First-principles data

| compound | symmetry | case | measured | method | remark | result |
|---|---|---|---|---|---|---|
| TiWS2Se2 | P-6m2 | in the WNbS2Se2 lattice | - | HSE06+D3(BJ) | - | minimum optical phonon frequency ω_min at the Γ point (imaginary modes negative) 29.93 1/cm |
| AuAgCs2Te2 | P-6m2 | - | - | N12 | - | minimum optical phonon frequency ω_min at the Γ point (imaginary modes negative) 34.53 1/cm |
| CuAl2-type NiZr2 | - | - | - | MACE-MPA-0 (machine-learned potential) | - | minimum optical phonon frequency ω_min at the Γ point (imaginary modes negative) 81.08 1/cm |
| BaCu3O4 | Cmmm | +1.5% uniaxial strain along [001] | - | CHGNet 0.3.0 (machine-learned potential) | - | minimum optical phonon frequency ω_min at the Γ point (imaginary modes negative) 44.98 1/cm |
| LaSeCl | Pnma | - | - | PBEsol | - | minimum optical phonon frequency ω_min at the Γ point (imaginary modes negative) 64.44 1/cm; directionally averaged lattice thermal conductivity κL at 300 K 2.494 W/mK; average lattice thermal conductivity of the isotopically pure crystal at 300 K 2.517 W/mK |
| ZnNa4 | I4/mmm | - | - | r2SCAN | - | minimum optical phonon frequency ω_min at the Γ point (imaginary modes negative) 50.34 1/cm |
| Li2KF3 | Immm | - | - | LDA | - | minimum optical phonon frequency ω_min at the Γ point (imaginary modes negative) 140.4 1/cm |
| Mn4InAl | Cmmm | - | - | PBEsol | - | minimum optical phonon frequency ω_min at the Γ point (imaginary modes negative) 159.9 1/cm |
| RhRbTe2 | R-3m | in the KRhTe2 lattice | - | PET-MAD-S 1.6 (machine-learned potential) | - | minimum optical phonon frequency ω_min at the Γ point (imaginary modes negative) 73.79 1/cm |
| Bi4YLa3 | Cmmm | - | - | r2SCAN | - | minimum optical phonon frequency ω_min at the Γ point (imaginary modes negative) 48.51 1/cm |
| CaHgI2 | R-3m | - | - | LDA | - | minimum optical phonon frequency ω_min at the Γ point (imaginary modes negative) 27.64 1/cm; average ε∞ 4.819; directionally averaged long-wavelength refractive index 2.195; linear birefringence (e-ray index minus o-ray index) 0.123 |
| Cu4CaP2 | R-3m | in the CaCu4As2 lattice | - | MACE-MPA-0 (machine-learned potential) | - | minimum optical phonon frequency ω_min at the Γ point (imaginary modes negative) 48.23 1/cm |
| ZnO | F-43m | -0.8% uniaxial strain along [110] | - | Tersoff (force field) | - | minimum optical phonon frequency ω_min at the Γ point (imaginary modes negative) 653.7 1/cm |
| PbGe8Si3 | P3m1 | [1-100], [11-20] shear strain component = +1.5% | - | r2SCAN | - | minimum optical phonon frequency ω_min at the Γ point (imaginary modes negative) 33.57 1/cm |
| BaSrBiF | P4/nmm | - | - | r2SCAN+D4 | - | minimum optical phonon frequency ω_min at the Γ point (imaginary modes negative) 31.98 1/cm |
| OsZr2Si2 | C2/m | - | - | HSE06 | - | minimum optical phonon frequency ω_min at the Γ point (imaginary modes negative) 111.3 1/cm |
| Ta2Sr2O7 | C2/m | - | - | r2SCAN | - | minimum optical phonon frequency ω_min at the Γ point (imaginary modes negative) 74.37 1/cm; directionally averaged lattice thermal conductivity κL at 300 K 3.286 W/mK; average lattice thermal conductivity of the isotopically pure crystal at 300 K 3.288 W/mK |
| magnesite (MgCO3) | R-3c | -3% uniaxial strain along [1-100] | unstrained MgCO3 (R-3c): thermal conductivity 7.32 W/(m K) (polycrystal, 99% dense, 308 K, steady state); unstrained MgCO3 (magnesite, R-3c): thermal conductivity 5.84 W/(m K) (293 K) | PBEsol | - | minimum optical phonon frequency ω_min at the Γ point (imaginary modes negative) 208.1 1/cm; directionally averaged lattice thermal conductivity κL at 300 K 16.12 W/mK; κL (⊥ c, 300 K) 16.29 W/mK; c-axis lattice thermal conductivity at 300 K 15.78 W/mK; average lattice thermal conductivity of the isotopically pure crystal at 300 K 16.42 W/mK |
| delafossite CoPdO2 | R-3m | +1.5% uniaxial deformation along [1-100], cell otherwise fixed | - | r2SCAN | - | minimum optical phonon frequency ω_min at the Γ point (imaginary modes negative) 161.2 1/cm |
| hexagonal SnNi3 | - | biaxial ε∥ = -1.6%, (10-10) plane | - | SevenNet-l3i5 (machine-learned potential) | - | minimum optical phonon frequency ω_min at the Γ point (imaginary modes negative) 79.85 1/cm |
| zircon-type HfSiO4 | - | biaxial ε∥ = -1.5%, (001) plane | unstrained HfSiO4 (I41/amd): thermal conductivity 13.3 W/(m K) (polycrystal, 97.6% dense, 303 K, laser flash and hot disk) | PBEsol | - | minimum optical phonon frequency ω_min at the Γ point (imaginary modes negative) 114.8 1/cm; directionally averaged lattice thermal conductivity κL at 300 K 20.33 W/mK; κL (⊥ c, 300 K) 20.27 W/mK; c-axis lattice thermal conductivity at 300 K 20.46 W/mK; average lattice thermal conductivity of the isotopically pure crystal at 300 K 20.46 W/mK |
| Cu5Nb | F-43m | - | - | PBEsol | - | minimum optical phonon frequency ω_min at the Γ point (imaginary modes negative) 84.56 1/cm |
| AgAuCs4As2 | C2/m | - | - | r2SCAN | - | minimum optical phonon frequency ω_min at the Γ point (imaginary modes negative) 35.25 1/cm |
| NiPtFe | I4mm | - | - | MACE-MPA-0 (machine-learned potential) | - | minimum optical phonon frequency ω_min at the Γ point (imaginary modes negative) 114.8 1/cm |
| WLuCa2O6 | C2/m | in the Sr2LuWO6 lattice | - | PET-OMAD-S (machine-learned potential) | - | minimum optical phonon frequency ω_min at the Γ point (imaginary modes negative) 74.12 1/cm |
| WZnF6 | P312 | - | - | LDA | doubtful: a missing or small moment may come from starting with too little spin, or none | minimum optical phonon frequency ω_min at the Γ point (imaginary modes negative) 106.8 1/cm |
| ZrMg2O4 | C2/m | - | - | MACE-MPA-0 (machine-learned potential) | - | minimum optical phonon frequency ω_min at the Γ point (imaginary modes negative) 120.3 1/cm |
| CaNaRb2F6 | Fm-3m | - | - | HISS | - | minimum optical phonon frequency ω_min at the Γ point (imaginary modes negative) -147.4 1/cm |
| YRuGa5 | P4/mmm | - | - | HSE06 | - | minimum optical phonon frequency ω_min at the Γ point (imaginary modes negative) 84.43 1/cm |
| MoPd3 | R-3m | +6.75% shear strain between [1-100] and [11-20] | - | PBEsol | - | minimum optical phonon frequency ω_min at the Γ point (imaginary modes negative) 69.64 1/cm |
| YLu2F3Br6 | C2/m | +1% uniaxial strain along [001], other dimensions held | - | HSE06+D3(BJ) | - | minimum optical phonon frequency ω_min at the Γ point (imaginary modes negative) 40.44 1/cm |
| CuKCs4O2Te | P4/mmm | - | - | PBEsol | - | minimum optical phonon frequency ω_min at the Γ point (imaginary modes negative) 21.10 1/cm |